Calculated properties

* TaS2, sheet, two layers, parallel, S over S: rev-vdW-DF2 near-Fermi-level density of states (DOS, window half-width ≈ 0.2 eV) 0.799 states/eV per atom, interlayer binding energy of the bilayer 0.251 J m⁻²
* W2Co3Ag3 (space group Amm2, No. 38), [100], [001] shear strain component = +2.25%: TM near-Fermi-level density of states (DOS, window half-width ≈ 0.2 eV) 1.023 states/eV per atom
* Rh4InAl3 (space group P4/mmm), -2% biaxial strain in the (001) plane: DFT-LDA near-Fermi-level density of states (DOS, window half-width ≈ 0.2 eV) 0.289 states/eV per atom
* ScPt2Si2 (100) (space group P4/nmm, No. 129), 5.8 Å thick: r2SCAN meta-GGA (remark: doubtful) near-Fermi-level density of states (DOS, window half-width ≈ 0.2 eV) 0.585 states/eV per atom
* Hf4AuGeC2 (space group P-6m2, No. 187): DFT-LDA near-Fermi-level density of states (DOS, window half-width ≈ 0.2 eV) 0.444 states/eV per atom
* ZrCu2Hg (space group Fm-3m, No. 225): r2SCAN+SOC near-Fermi-level density of states (DOS, window half-width ≈ 0.2 eV) 0.322 states/eV per atom, mean carrier speed at the Fermi energy 5.637 10⁵ m/s
* NbVRu3Sn2 (space group R3m, No. 160): TPSS near-Fermi-level density of states (DOS, window half-width ≈ 0.2 eV) 0.084 states/eV per atom
* Cs2RbWBr6 (space group Fm-3m, No. 225): r2SCAN meta-GGA near-Fermi-level density of states (DOS, window half-width ≈ 0.2 eV) 1.413 states/eV per atom
* Ta3MoAl2C2 (space group P3m1, No. 156): r2SCAN meta-GGA near-Fermi-level density of states (DOS, window half-width ≈ 0.2 eV) 0.324 states/eV per atom
* GdPd3B (space group Pm-3m, No. 221): LDA+U near-Fermi-level density of states (DOS, window half-width ≈ 0.2 eV) 0.691 states/eV per atom, spin polarization around the Fermi energy -0.17 %
* TiAlO3 (space group R-3, No. 148): DFT (PBEsol) near-Fermi-level density of states (DOS, window half-width ≈ 0.2 eV) 0.390 states/eV per atom, spin polarization around the Fermi energy 97.61 %, maximum atom-resolved spin moment 0.731 μ_B
* Ru4RhAl5 (101) (space group P4/mmm, No. 123), 8.7 Å thick: DFT-LDA near-Fermi-level density of states (DOS, window half-width ≈ 0.2 eV) 0.776 states/eV per atom
* MnSnO3 (space group R-3), on the lattice of MgSnO3: DFT (PBEsol) near-Fermi-level density of states (DOS, window half-width ≈ 0.2 eV) 0.331 states/eV per atom, spin polarization around the Fermi energy 99.72 %, maximum atom-resolved spin moment 4.161 μ_B
* Nb2MoPt (space group Fm-3m, No. 225): MVS near-Fermi-level density of states (DOS, window half-width ≈ 0.2 eV) 1.236 states/eV per atom, mean carrier speed at the Fermi energy 3.467 10⁵ m/s
* WCo (space group Pmma, No. 51): r2SCAN meta-GGA near-Fermi-level density of states (DOS, window half-width ≈ 0.2 eV) 0.814 states/eV per atom, mean carrier speed at the Fermi energy 3.994 10⁵ m/s
* InGa3BAs5 (space group R3m): HSE03 near-Fermi-level density of states (DOS, window half-width ≈ 0.2 eV) 0.024 states/eV per atom
* γ-titanium aluminide (space group P4/mmm, No. 123), under uniaxial strain of -1% in the [001] direction: DFT (PBEsol) near-Fermi-level density of states (DOS, window half-width ≈ 0.2 eV) 0.906 states/eV per atom, mean carrier speed at the Fermi energy 3.656 10⁵ m/s, strain-induced change in total energy 0.507 meV per atom, longitudinal stress in uniaxial tension (+) or compression (−) -1.108 GPa
* Zr2AgZn (space group Pmm2, No. 25): r2SCAN meta-GGA near-Fermi-level density of states (DOS, window half-width ≈ 0.2 eV) 0.826 states/eV per atom, mean carrier speed at the Fermi energy 3.424 10⁵ m/s, Drude plasma energy ħω_p averaged over directions 4.296 eV, orientationally averaged ρλ figure of merit 12.25 10⁻¹⁶ Ω m²
* SrZn2P4 (space group I4/mmm, No. 139): LAK near-Fermi-level density of states (DOS, window half-width ≈ 0.2 eV) 0.264 states/eV per atom
* YScCSe (space group P63mc, No. 186): OFR2 near-Fermi-level density of states (DOS, window half-width ≈ 0.2 eV) 0.053 states/eV per atom
* CrW2 (space group C2/m, No. 12): AM05 near-Fermi-level density of states (DOS, window half-width ≈ 0.2 eV) 0.592 states/eV per atom
* Ag4Cu, (001) thin film, ~11 Å thick ({103} of the parent tetragonal lattice), outermost Ag replaced by Pd: DFT-LDA near-Fermi-level density of states (DOS, window half-width ≈ 0.2 eV) 0.337 states/eV per atom
* NiAlGe (space group F-43m, No. 216), under uniaxial strain of +0.8% in the [110] direction: HSE06 hybrid DFT near-Fermi-level density of states (DOS, window half-width ≈ 0.2 eV) 0.271 states/eV per atom, mean carrier speed at the Fermi energy 11.15 10⁵ m/s, strain-induced change in total energy 0.173 meV per atom, longitudinal stress in uniaxial tension (+) or compression (−) 0.926 GPa
* CoNi (space group Pm-3m): AM05 near-Fermi-level density of states (DOS, window half-width ≈ 0.2 eV) 1.843 states/eV per atom, mean carrier speed at the Fermi energy 2.136 10⁵ m/s, spin polarization around the Fermi energy -80.15 %, maximum atom-resolved spin moment 1.658 μ_B; vs measured: CoNi (alloy, Fm-3m): ordered moment = 1.8 μB (for Co, neutron diffuse scattering)